According to DFT-r2SCAN, Ca2PdF6 (space group Cmce, #64) has a linear pressure coefficient of E_g of 6.1 meV/GPa, a calculated derivative of the band gap with respect to ln V of -0.51 eV, a calculated dE_g^dir/d ln V of -0.63 eV and a bulk modulus (K) of 84.6 GPa.
At the DFT-r2SCAN level, ScBC (space group Cmcm, #63) shows a shear modulus of elasticity of 105 GPa and an E of 257 GPa.
According to DFT-r2SCAN, Sc4SnSiN (space group Cmcm, #63) has a DOS at E_F with SOC of 0.76 per eV per atom.
At the r²SCAN+rVV10 level, SrPa2S6 (space group P-31m) shows a Bader volume averaged over Sr sites of 20.3 Å³, a Bader volume averaged over Pa sites of 18.7 Å³ and a Bader volume averaged over S sites of 32.9 Å³.
At the DFT-r2SCAN level, Zn3N2 (space group Ia-3, #206) shows a calculated band gap of 0.12 eV. In experiments on Zn3N2 (cubic anti-bixbyite, Ia-3), the optical gap is 1.35 eV (film, optical transmittance and reflectance).
According to DFT-PBEsol, Pb3SnTi2O9 (space group Pm, #6) has a heat of formation of -2.06 eV/atom.
According to DFT-HSE06, CuAl2O4 spinel (under uniaxial strain of +1% in the [111] direction) (remark: doubtful: the run may have ended in a false, metastable or unconverged electronic or spin state) has a largest atomic spin magnetic moment of 0.702 Bohr magnetons.
At the DFT-HSE06 level, FrRbAg2Te2 (space group P-3m1, #164) shows a calculated band gap of 1.20 eV.
According to r²SCAN+rVV10 with HSE06 band edges, Fm-3m TiN(100) on P3121 Se(10-10) (remark: this method failed a lab check: a barrier's change between two metals on one substrate) has an n-type Schottky barrier height of 0.670 eV and a p-type Schottky barrier height of 0.905 eV.
At the DFT-r2SCAN level, LaRhAsN (space group P4/nmm, #129) shows an average net Bader charge per La atom of 1.76 e, an average net Bader charge per Rh atom of -0.34 e, an average net Bader charge per As atom of 0.24 e and an average net Bader charge per N atom of -1.65 e.
At the r²SCAN+rVV10 level, TlBiCdSe3 (space group P21/m, #11) shows a distance to the convex hull of 55 meV/atom, an energy of cohesion of 2.91 eV/atom, a density of 7.12 g/cm³ and a formation enthalpy with spin-orbit coupling of -0.453 eV/atom.
At the DFT-r2SCAN level, HfCu4Zn5 (space group P4/mmm, #123) (remark: metallic, and in good metals electrons carry most of the heat) shows a K/G of 3.51, a longitudinal sound velocity of 4.37 km/s, a speed of sound (transverse waves) of 1.99 km/s, an average sound velocity of 2.24 km/s, a T_D of 280 K and a lower limit of lattice thermal conductivity of 0.82 W/m-K.
According to r²SCAN+rVV10, C6H7Cl2N (space group P-1, #2) has a per-atom electron population of the occupied C(2p) states of 2.7, an occupied C 2p band center relative to the valence band maximum of -5.30 eV, a per-atom electron population of the occupied H(1s) states of 0.6, an occupied H 1s band center relative to the valence band maximum of -6.24 eV, a per-atom electron population of the occupied N(2p) states of 3.4 and an occupied N 2p band center relative to the valence band maximum of -7.00 eV.
At the r²SCAN + SOC level, WMoTeSe3 (space group P-6m2, #187) shows a valence-band spin splitting Δ_v of 61 meV, a VB spin-splitting coefficient α of 0.80 eV Å and a conduction band spin-splitting energy of 20 meV.
According to DFT-r2SCAN, the (0 0 1) face of HoBi2O4Cl (space group P4/mmm, #123) (outermost layer a half-occupied layer of Cl, subsurface Bi, from the bulk band edges) (remark: 4f levels left out) has an E_vac − E_CBM of 5.05 eV.
At the DFT-r2SCAN level, Y2MgZn2 (space group P4/mbm) shows a shear modulus of elasticity of 31.5 GPa, an E of 80.7 GPa, a Poisson's coefficient ν of 0.28, a density of 4.75 g/cm³, a bulk modulus (K) of 60.9 GPa and a universal anisotropic index of 1.5.